Simulation summary

crystal; symmetry; case; functional; remark; result; experiment
CaMg14CoO16; P4/mmm; -; r²SCAN+U; -; average volume per atom 10 Å^3/atom; -
orthorhombic TlCr2OsO8; Cmmm; -; r²SCAN+U; -; "ω_p 1.14 eV; RMS Fermi velocity 1.33 ×10⁵ m/s; ρ_0 × λ 55.7 ×10⁻¹⁶ Ω m²; minimum unscreened plasma frequency 0.85 eV; largest principal value of ω_p 1.28 eV; product of resistivity and electron mean free path along the most favourable axis 45.7 ×10⁻¹⁶ Ω m²"; -
Bi5Sb7; Cm; (010) surface, 6.6 Å film; r2SCAN meta-GGA; -; E_vac − E_CBM 4.3 eV; -
IrCu2; C2/m; -; r2SCAN meta-GGA; -; "shear modulus 79.7 GPa; Young's modulus 213 GPa; Poisson ratio 0.33; D_calc 14.1 g/cc; inverse volume compressibility 211 GPa; Ranganathan–Ostoja-Starzewski anisotropy index 2.1"; -
LuPd(110)/Bi2MgO6(110) stack; -; -; r²SCAN+rVV10; this method failed a lab check: work of separation; work of separation W_sep 6.46 J m-2; -
orthorhombic Y3Ni4Ga4; Immm; -; r2SCAN meta-GGA; -; "real relative permittivity (n² − k²) at 633 nm -8.4; absorptive part ε_2 of the complex permittivity for 633 nm light 14"; -
tetragonal EuBi(PO4)2; I-4m2; -; r2SCAN meta-GGA; -; "effective mass of holes in the a–b plane 1.0 m_0; c-axis hole mass m_h,c 5.7 m_0"; -
Y0.5Zr0.5B2; P6/mmm; random alloy; r2SCAN meta-GGA; -; "mixing energy per atom (ΔE_mix) 21.3 meV/atom; Ω (regular solution model) 0.255 eV per shared site; D_calc 5.54 g/cc; excess volume relative to Vegard's law -0.3 %"; -
monoclinic niobium dioxyfluoride; Cc; -; r2SCAN meta-GGA; -; "shortest Nb–O distance 1.83 Å; shortest Nb–F distance 2.10 Å"; -
Ba2TiSi2O8; P4bm; Ba vacancy; DD-RSH-CAM; further charges may be stable; "E(0/−2) - E_VBM 2.90 eV; E_CBM - E(0/−2) 5.49 eV"; -
monoclinic Sc4Pd2Ga5; P2/m; -; r2SCAN meta-GGA; -; "ω_p 3.86 eV; RMS Fermi velocity 4.53 ×10⁵ m/s; ρ_0 × λ 16.0 ×10⁻¹⁶ Ω m²; minimum unscreened plasma frequency 2.77 eV; largest principal value of ω_p 4.92 eV; product of resistivity and electron mean free path along the most favourable axis 10.5 ×10⁻¹⁶ Ω m²"; -
Ca2Pd3O8; R-3m; electrons; r²SCAN+SOC; The undoped crystal's own electrons and holes change the coefficient by 10 μV/K or more up to 10¹⁸ per cm³ at 900 K, and the second set's often at heavier doping and lower temperature too. Those values hang on the gap, and on giving electrons and holes the same relaxation time. r2SCAN usually makes a gap too narrow. HSE06 gives these bands a gap of 2.78 eV; "thermoelectric power at 900 K and a carrier density of 1e+18 cm⁻³ -649 μV K⁻¹; thermoelectric power at 900 K and a carrier density of 1e+19 cm⁻³ -587 μV K⁻¹; thermoelectric power at 900 K and a carrier density of 1e+20 cm⁻³ -392 μV K⁻¹; thermoelectric power at 900 K and a carrier density of 1e+21 cm⁻³ -192 μV K⁻¹"; -
Mg3Pd12Te; P4/mmm; -; r2SCAN meta-GGA; -; "real relative permittivity (n² − k²) at 633 nm -4.8; absorptive part ε_2 of the complex permittivity for 633 nm light 21"; -
rhombohedral RaAsH; R3m; -; r²SCAN+rVV10; -; average volume per atom 28 Å^3/atom; -
niobium iron antimonide half-Heusler; -; -; revPBE; -; "v_L 5.61 km s⁻¹; transverse sound velocity v_t 3.05 km s⁻¹; Θ_D 386 K"; Debye temperature 375 K (polycrystal, calorimetric, C/T vs T² fit below 11 K)
trigonal LiCaNi2Ge2; P-3m1; -; r2SCAN meta-GGA; -; calculated VBM–CBM gap 0.0 eV; -